Experiment gives Al2O3 (R-3c) a bulk modulus of 239 GPa (powder, X-ray diffraction under hydrostatic compression). AFQMC, under hydrostatic pressure predicts that sapphire (Al₂O₃) (using the r²SCAN-relaxed structure) (remark: in a supercell of 10 atoms, carried to the infinite crystal by the RPA) has a K0 of 255 GPa.
r²SCAN predicts that Al₄LaRuSi₂ (P4/mmm, tetragonal) has a K0 of 104 GPa.
r²SCAN gives PPtRu (Pnma, orthorhombic) a K0 of 237 GPa.
r²SCAN gives Mg4Co2NiZn (R-3m) a K0 of 68 GPa.
r²SCAN gives La₄Pd₁₂Sn (Im-3m, cubic) a K0 of 119 GPa.
MACE-MPA-0 (machine-learned potential) predicts that B5AlAs2Sb4 (P3m1) (remark: doubtful: the cell is unstable against strain in DFT) has a K0 of 104 GPa.
r²SCAN predicts that P₆Pd₂₀Sr₃ (Fm-3m, cubic) has a K0 of 143 GPa.
r2SCAN+rVV10 gives AlBa₃Sb₃ (Cmce, orthorhombic) a K0 of 35 GPa.
GGA-PBEsol predicts that COZr₂ (R-3m, rhombohedral) has a K0 of 216 GPa.
r²SCAN predicts that TaNi4Cu (F-43m) has a K0 of 234 GPa.
r2SCAN+D4 predicts that O₁₇TiV₆ (C2/m, monoclinic) has a K0 of 41 GPa.
r²SCAN predicts that Mn3CoNi2 (P-3m1) has a K0 of 176 GPa.
r²SCAN predicts that AlPdPtSc (F-43m, cubic) has a K0 of 158 GPa.
r²SCAN predicts that As₃GeLaRh₆ (P-6m2, hexagonal) has a K0 of 189 GPa.
r²SCAN gives triclinic B₂Mg₂O₅ a K0 of 129 GPa.
MACE-MPA-0 (machine-learned potential) gives Ca₂HfOS₃ (Immm, orthorhombic) a K0 of 83 GPa.
r²SCAN gives ordered AlAs₀.₂Sb₀.₈ (I-4m2, tetragonal) a K0 of 59 GPa.
r²SCAN predicts that As₂CoMn (P-6m2, hexagonal) has a K0 of 109 GPa.
r2SCAN+rVV10 gives PtSeS (P3m1) a K0 of 49 GPa.
MACE-MPA-0 (machine-learned potential) predicts that AlBi₂In₄P₃ (I-4m2, tetragonal) has a K0 of 55 GPa.
r²SCAN predicts that AlPt₅ (Cmmm, orthorhombic) has a K0 of 253 GPa.
r²SCAN gives Al₂GaSc₉ (P4/mmm, tetragonal) a K0 of 65 GPa.
r²SCAN predicts that AsInSbTe₂Y₃ (R3m, rhombohedral) has a K0 of 44 GPa.
r²SCAN gives CuRh₂Sc₄ (R-3m, rhombohedral) a K0 of 106 GPa.
r²SCAN predicts that In₄Sr₉ (I4/m, tetragonal) has a K0 of 22 GPa.
r²SCAN predicts that Au₅CdInNiPd (P1, triclinic) has a K0 of 140 GPa.
r²SCAN gives Ti2AlO (P63/mmc) a K0 of 168 GPa.
SevenNet-0 (machine-learned potential) predicts that BNi₄ (R-3m, rhombohedral) has a K0 of 169 GPa.
r²SCAN predicts that Sc6AgC3 (P21/m) has a K0 of 99 GPa.
r²SCAN gives Ag₂BaCrS₄ (I222, orthorhombic) a K0 of 43 GPa.
r²SCAN gives Cr₃N (C222₁, orthorhombic) a K0 of 124 GPa.
r2SCAN+U predicts that Ag2NiGeO4 (P2/m) has a K0 of 155 GPa.